Calculated properties

1. Ti5IrPt4 (P4/mmm): r2SCAN states at the Fermi level 0.64 per eV per atom
2. Lu3Ge2Si2 (Immm, orthorhombic): r2SCAN shear modulus 52 GPa, Young's modulus 131 GPa
3. BaBS3 (P1, triclinic): r²SCAN+rVV10 and r²SCAN electron Frohlich coupling 3.35, electron polaron binding 78 meV, electron polaron mass 2.6 m_e, hole Frohlich coupling 4.08, hole polaron binding 98 meV, mean longitudinal polar phonon 22 meV
4. Cs3Na2LaF9 (P-3m1): r2SCAN mean field temperature 122 K, Curie Weiss temperature 121 K, magnon bandwidth 486 meV
5. NaPu(PO4)2 (C2/m): r2SCAN net magnetic moment 0.25 μB per atom
6. CuMnCrS4 (Imma, orthorhombic), at 300 K: r2SCAN (remark: metallic, and in good metals electrons carry most of the heat; the lattice part leaves out scattering by electrons, so may be too high) lattice thermal conductivity within one 100 nm grain (a) 6.0 W/(m K), lattice thermal conductivity within one 100 nm grain (b) 6.3 W/(m K), lattice thermal conductivity within one 100 nm grain (c) 6.0 W/(m K)
7. Heusler Co2FeGe (Fm-3m): r2SCAN shear modulus 103 GPa, Young's modulus 265 GPa
8. Cr2TiTe2Se2 (P21/m, monoclinic), 2 + 2 superlattice: vdW-DF2 density of states within about 0.4 eV of the Fermi level 0.550 states/eV per atom, spin polarisation near the Fermi level 40.32 %, largest spin moment on one atom 3.267 μB
9. BaSbSe2F (P21/c, monoclinic): rVV10 (remark: without LO-TO splitting) highest zone-center phonon frequency 294 cm⁻¹
10. LaHfPt (I4/mmm): r2SCAN bulk modulus 96 GPa
11. CsCuO2 (Cmcm, orthorhombic): r2SCAN hole mass (along c) 1.2 m_e, hole mass (along a) 6.2 m_e, hole mass (along b) 13 m_e
12. CsCuMnSe2 (Cmme, orthorhombic): r²SCAN+rVV10 nearest neighbours (Cu–Se) 2.27 Å, nearest neighbours (Mn–Se) 2.53 Å, nearest neighbours (Cs–Se) 3.63 Å
13. RuTeSe (P213), (100) surface: r2SCAN surface ionization energy 5.09 eV
14. HoRh4B4 (P42/nmc, tetragonal): r2SCAN permittivity at 633 nm (ε2) 20
15. La2CuTiS5 (Cmc21, orthorhombic): r²SCAN shifted to the HSE06 gap refractive index at long wavelengths 2.96, electronic permittivity 8.74, refractive index at 589 nm 3.43, birefringence at long wavelengths 0.063, birefringence at 589 nm 0.379, onset of direct absorption at 1 per μm 1.58 eV
16. Rb3Bi3ZrS8 (R-3m, rhombohedral): r²SCAN+rVV10 electrons per atom (filled shells, Rb 4p) 6.0, band centre from the valence band top (filled shells, Rb 4p) -10.54 eV, electrons per atom (filled shells, Bi 6s) 2.0, band centre from the valence band top (filled shells, Bi 6s) -9.64 eV, electrons per atom (filled shells, Bi 6p) 2.1, electrons per atom (filled shells, Zr 4d) 2.5
17. SrCa(O2)2 (C2, monoclinic), holes: r²SCAN + spin-orbit coupling highest power factor over relaxation time (with a coefficient of at least 100 microvolt per K, 300 K) 9.3 ×10¹⁰ W/(m K² s)
18. B2Al5P7 (R3m, rhombohedral), at 2 GPa: r2SCAN computed band gap 1.33 eV
19. SrB2C2 (I4/mcm), at 300 K: r2SCAN median speed (heat carriers along the best direction) 6.5 km/s, median lifetime (heat carriers along the best direction) 3.9 ps
20. MnFe2Si (Fm-3m), +2% biaxial strain in the (001) plane: LDA volume 10.3 Å³ per atom [measured: unstrained MnFe2Si (Fm-3m): volume 10.92 Å³/atom (diffraction)]
21. Cs2AgCeCl6 (Fm-3m, cubic): r²SCAN+U electrons per atom (filled shells, Cs 5p) 6.0, band centre from the valence band top (filled shells, Cs 5p) -8.24 eV, electrons per atom (filled shells, Ag 4d) 9.9, band centre from the valence band top (filled shells, Ag 4d) -2.47 eV, electrons per atom (filled shells, Ce 5d) 1.6, electrons per atom (filled shells, Ce 4f) 1.2
22. Ni4PtIn (F-43m, cubic): r2SCAN states at Fermi level with spin-orbit coupling 0.79 per eV per atom
23. Sr2PdAg (P4/mmm, tetragonal): PBEsol elastic constant C13 28.40 GPa, elastic constant C33 60.74 GPa, elastic constant C44 19.54 GPa, Poisson's ratio (Hill average) 0.298, longitudinal speed of sound in a polycrystal 3.261 km/s, transverse speed of sound in a polycrystal 1.749 km/s
24. BaCaMgSb2 (Cmc21, orthorhombic), holes: HSE06 + spin-orbit coupling highest power factor over relaxation time (with a coefficient of at least 100 microvolt per K, 600 K) 7.1 ×10¹⁰ W/(m K² s)